1. orthorhombic CaV2O10P2 (Fdd2): r²SCAN+U average volume per atom 11.1 Å³/atom [experimental value: volume 11.15 Å³/atom (293 K, diffraction)]